Computed values

O₂RaSr (No. 166)
functional: r2SCAN
average volume per atom: 20 Å³ per atom

Cu₂MnSiTe₄ (No. 121)
functional: r²SCAN+rVV10
average volume per atom: 27 Å³ per atom

Au₂YZn₉ (No. 141)
functional: r2SCAN
average volume per atom: 16 Å³ per atom

AlGa₃Pu₂ (No. 194)
functional: r2SCAN
average volume per atom: 20 Å³ per atom

Mn2Al2SiGe (Imma)
functional: HSE06
remark: doubtful
average volume per atom: 16 Å³ per atom

tetragonal Br₅CsPb₂ (No. 140)
functional: r²SCAN0
average volume per atom: 35 Å³ per atom

β-PtI2 (P21/c)
functional: r2SCAN
average volume per atom: 35 Å³ per atom

CaCu₂Si₂ (No. 139)
functional: r²SCAN+rVV10
average volume per atom: 16 Å³ per atom
experiment: volume 16.32 Å³/atom (diffraction)